DFT results

Hf<sub>2</sub>ZrNiPd<sub>3</sub>As<sub>4</sub> (space group Pm), holes
functional: HSE06 + spin-orbit coupling
S at carrier concentration 1e+18 cm⁻³ and T = 900 K: 5 μV/K
S at carrier concentration 1e+19 cm⁻³ and T = 900 K: 6 μV/K
S at carrier concentration 1e+20 cm⁻³ and T = 900 K: 13 μV/K
S at carrier concentration 1e+21 cm⁻³ and T = 900 K: 41 μV/K

L12 CrNi<sub>3</sub>, ε_[001] = +1%, uniaxial
functional: LAK
N(E) within ~0.2 eV of E<sub>F</sub>: 0.982 states/eV per atom
Fermi-surface average of v<sub>F</sub>: 2.296 10⁵ m/s
degree of spin polarisation around E<sub>F</sub>: 51.19 %
largest local magnetic moment (spin contribution): 2.770 Bohr magnetons

Mg<sub>5</sub>PtAg<sub>4</sub> (space group P4/mmm)
functional: DFT (r2SCAN)
real part of the dielectric constant at a wavelength of 633 nm: -15
imaginary part of the relative permittivity at 633 nm: 12

Se impurity in Pt at T = 750 K
functional: DFT (r2SCAN)
E<sub>seg</sub>,min: -1.303 eV
lattice volume expansion per solute atom: 3.979 Å^3

U<sub>2</sub>Pd<sub>2</sub>In (space group P4/mbm)
functional: DFT (r2SCAN)
second-order elastic constant C<sub>11</sub>: 128 GPa
second-order elastic constant C<sub>12</sub>: 62.9 GPa
second-order elastic constant C<sub>13</sub>: 80.2 GPa
second-order elastic constant C<sub>33</sub>: 121 GPa
second-order elastic constant C<sub>44</sub>: 41.2 GPa
second-order elastic constant C<sub>66</sub>: 37.6 GPa

CePtH5 (space group Imm2)
functional: hybrid DFT (HSE06)
calculated energy band gap: 0.23 eV

WMo<sub>2</sub>O<sub>8</sub> (space group P-3m1)
functional: DFT (r2SCAN)
mass per unit volume: 4.86 g cm⁻³
E<sub>hull</sub> (compound itself excluded from the hull): 117 meV per atom
cohesive energy per atom: 5.88 eV atom⁻¹
total density of states (TDOS) at E<sub>F</sub>: 0.24 per eV per atom

SrAgGe2 (space group P21/m)
functional: DFT (r2SCAN)
first-neighbor distance r(Ge–Ge): 2.49 Å
shortest Ag–Ge bond length: 2.60 Å
shortest Sr–Ge bond length: 3.28 Å

triclinic Ca<sub>2</sub>V<sub>2</sub>O<sub>7</sub>(101)/monoclinic TaON(100) stack
functional: r²SCAN+rVV10 with HSE06 band edges
valence band offset (Ca<sub>2</sub>V<sub>2</sub>O<sub>7</sub> relative to TaON): -1.10 eV
conduction band offset (Ca<sub>2</sub>V<sub>2</sub>O<sub>7</sub> relative to TaON): 0.335 eV

BaCd<sub>2</sub>P<sub>2</sub> (space group P-3m1), 300 K
functional: r²SCAN+rVV10
frequency at 50% cumulative lattice thermal conductivity: 56 cm^-1
frequency at 90% cumulative lattice thermal conductivity: 99 cm^-1

NiPt<sub>5</sub> (space group C2/m)
functional: DFT (r2SCAN)
Fermi-level density of states: 0.90 per eV per atom

LiZr<sub>2</sub>(AsO<sub>4</sub>)<sub>3</sub> (space group R-3c)
functional: hybrid DFT (HSE06)
electronic dielectric constant: 2.93
refr. index: 1.71
birefringence: 0.032
normal-incidence reflectance below the band gap: 0.069
electronic polarizability: 25.3 Å³ per formula unit

RbIn<sub>2</sub>PaBr<sub>8</sub> (space group P2/m)
functional: r²SCAN+rVV10
shortest Pa–Br bond length: 2.68 Å
shortest In–Br bond length: 2.95 Å
shortest Rb–Br bond length: 3.44 Å

dizirconium silicide (space group I4/mcm), substitutional Rh impurity at the Zr site, 1 in every 16 substituted
functional: r²SCAN+SOC
N(E) within ~0.4 eV of E<sub>F</sub>: 0.575 states/eV per atom

YCu<sub>2</sub>ScTe<sub>4</sub> (space group P2/m), electrons
functional: HSE06 + spin-orbit coupling
largest ratio of power factor to scattering time at room temperature: 14 ×10¹⁰ W/(m K² s)
largest ratio of power factor to scattering time at 600 K: 38 ×10¹⁰ W/(m K² s)
largest ratio of power factor to scattering time at 900 K: 61 ×10¹⁰ W/(m K² s)

C<sub>12</sub>H<sub>19</sub>NO<sub>7</sub> (space group P2<sub>1</sub>)
functional: r²SCAN+rVV10
conduction-band density-of-states effective mass: 22 m_e
effective density of states for electrons at room temperature: 2.6e+21 cm⁻³
energy separation to the next conduction band: 0.00 eV
effective mass of holes: 10 m_e
hole density-of-states effective mass: 13 m_e
valence-band effective DOS at room temperature: 1.2e+21 cm⁻³

LaCuO2 (space group P63/mmc)
functional: r²SCAN, at 300 K with vibrations
equilibrium volume at room temperature (r2SCAN + phonons): 18.19 Å³/atom
measured: LaCuO2 (R-3m): volume = 18.10 Å³/atom (diffraction)

Ca4InBi (space group P4/mmm)
functional: DFT (r2SCAN)
average QTAIM charge of Ca: 1.32 e
average QTAIM charge of In: -3.04 e
average QTAIM charge of Bi: -2.26 e

B1 dysprosium monoarsenide
functional: r²SCAN+rVV10
average volume per atom: 24.1 Å³/atom
measured: volume = 24.14 Å³/atom (diffraction)

Ga<sub>3</sub>AlN<sub>4</sub> (space group I-42m), biaxially strained by +2.4% in the (001) plane
functional: DFT (r2SCAN)
unit-cell parameter a: 4.579 Å
lattice constant c: 8.698 Å
mass per unit volume: 5.321 g cm⁻³
average nearest-neighbour interatomic distance: 1.926 Å
min. N–1NN distance: 1.901 Å
longest N bond length in the first coordination shell: 1.971 Å

C<sub>2</sub>H<sub>5</sub>Cd<sub>2</sub>N<sub>5</sub>O<sub>8</sub>S<sub>2</sub> (space group P-1)
functional: r²SCAN+rVV10 shifted to the HSE06 gap
photon energy hν at the 1 per micron onset of direct absorption: 5.71 eV
calculated E<sub>onset</sub> − E<sub>g</sub>: 1.54 eV
photon energy hν at the 10 per micron onset of direct absorption: 5.91 eV
α at 589 nm (direct transitions only): 0.00 per μm
ideal PCE at 0.5 μm absorber thickness (direct transitions only): 0.0 %

C<sub>10</sub>H<sub>12</sub>N<sub>2</sub>O<sub>4</sub>S (space group P-1)
functional: r²SCAN+rVV10
effective hole mass along a direction 4° from the a axis: 3.3 m_e
hole mass 3° off the ab-plane normal: 35 m_e

Ni5Ge3 (space group C2/c)
functional: DFT (r2SCAN)
√⟨u²⟩ per Cartesian component for Ni at 0 K: 0.044 Å
√⟨u²⟩ per Cartesian component for Ge at 0 K: 0.041 Å

C<sub>26</sub>H<sub>20</sub>Eu<sub>2</sub>N<sub>4</sub>O<sub>18</sub> (space group P-1)
functional: r²SCAN+rVV10
average QTAIM charge of N: -0.72 e
average QTAIM charge of H: 0.24 e
average QTAIM charge of Eu: 2.22 e
average QTAIM charge of C: 0.55 e
average QTAIM charge of O: -1.14 e